Simulation summary

Calculations on K$_2$AcSbTe$_4$ in P2/m with r2SCAN+rVV10 yield an energy separation ΔE to the next valence band of 0.35 eV.
Calculations on the terbium tin sulfide Tb$_2$SnS$_5$ in Pbam (T = 600 K) with DFT-r2SCAN yield a third-order anharmonic force in classically sampled thermal configurations as a percent of the harmonic force of 24, a Γ$_{4ph}$ as a percentage of Γ$_{total}$ for heat-carrying phonons of 9 and a coherences' conductivity κ$_C$ as a percentage of total lattice thermal conductivity of 14.
In experiments on unstrained Zr3N4 (I-43d), the volume is 10.94 Å³/atom (diffraction). Calculations on c-zirconium(IV) nitride (-1% equibiaxial strain in (001)) with r2SCAN+SOC yield a V/N of 11.0 Å^3/atom.
With r2SCAN+D3(BJ), we obtain for NaAu2Cl3 in I4/mmm a ΔE$_f$ of -0.66 eV/atom.